Crystal	Symmetry	System	Functional	Result	lab value
Y3InSe2	Immm	-	r2SCAN+rVV10	absorption of a small sphere in water (400 to 700 nm) 22 μm²/μm³; absorption of a small sphere in water (700 to 1350 nm) 7.6 μm²/μm³	-
double perovskite Ba2CaReO6	No. 225	-	DFT (r2SCAN)	theoretical band gap with spin-orbit coupling 0.00 eV	-
La2RhGe (lanthanum rhodium germanide)	No. 11	-	DFT (r2SCAN)	plasma frequency 2.65 eV; rms Fermi velocity 3.60 ×10⁵ m/s; resistivity times mean free path 26.9 ×10⁻¹⁶ Ω m²; lowest plasma frequency 1.69 eV; highest plasma frequency 3.40 eV; resistivity times mean free path along best axis 17.1 ×10⁻¹⁶ Ω m²	-
BaSrLaTaO6	R3	-	DFT (LDA)	mean electron mass 0.80 electron masses	-
Mn3Co20B6 (manganese cobalt boride)	No. 225	(111)-oriented surface, Co-terminated, with MnCo6 beneath and, on the other side, Mn-terminated, with 3 B beneath	DFT (r2SCAN)	mean surface energy 2.37 J/m²; mean tensile surface stress averaged over directions 2.2 N/m	-
CoRh6Ga5	Immm	-	DFT (r2SCAN)	electrons per atom (filled shells, Co 3d) 7.6; band centre from the Fermi level (filled shells, Co 3d) -2.47 eV; electrons per atom (filled shells, Rh 4d) 8.4; band centre from the Fermi level (filled shells, Rh 4d) -3.03 eV; electrons per atom (filled shells, Ga 4s) 1.0; band centre from the Fermi level (filled shells, Ga 4s) -8.03 eV	-
ThCr2Si2-type LaCo2P2	-	(001)-oriented surface, terminated by a half layer of La, with P beneath	DFT (r2SCAN)	outer atoms move out from slab middle (La) -0.41 Å	-
Ba2PdCuSb2 (barium palladium copper antimonide)	No. 187	-	DFT-PBEsol	lowest optical phonon at the zone centre (negative if imaginary) 57.05 cm⁻¹; resistivity from phonons at 300 K (along c) 4654 μΩ cm; electrons' mean free path at 300 K 13.38 nm	-
BaBF5	No. 31	-	HSE12	theoretical band gap 10.65 eV	-
MnAl2O4 spinel	-	-	RPBE	bulk modulus 169 GPa	bulk modulus 200 GPa (single crystal, Brillouin scattering)
Ba2GaGeN	No. 11	-	r2SCAN+rVV10	mean on site force constant (Ba) 70 N/m; mean on site force constant (Ga) 164 N/m; mean on site force constant (Ge) 90 N/m; mean on site force constant (N) 118 N/m	-
Ba2Zn2SiSn	P-6m2	-	DFT (LDA)	energy of formation -0.46 eV per atom	-
K3AgNi2F9 (potassium silver nickel fluoride)	No. 12	-	r2SCAN+U	electron density of states mass 1.7 m_e; effective density of conduction states at 300 K 5.5e+19 per cm³; distance to the next conduction band of its spin 3.67 eV; hole mass 2.2 m_e; hole density of states mass 4.8 m_e; effective density of valence states at 300 K 2.7e+20 per cm³	-
rhombohedral SmOF	-	oxygen antisite on the fluorine site (O_F), growth conditions most conducive to defect formation	r2SCAN with HSE06 band edges	formation energy with Fermi level at valence band top (charge -1) 2.36 eV	-
Zr-Nb-Mo compound ZrNbMo	No. 74	-	hybrid DFT (HSE06)	density of states within about 0.2 eV of the Fermi level 0.873 states/eV per atom	-
Mg4ZnO4(OH)2	P-3m1	-	r2SCAN+rVV10	quadrupole coupling size (H) 0.319 MHz; highest NQR line (H) 0.239 MHz	-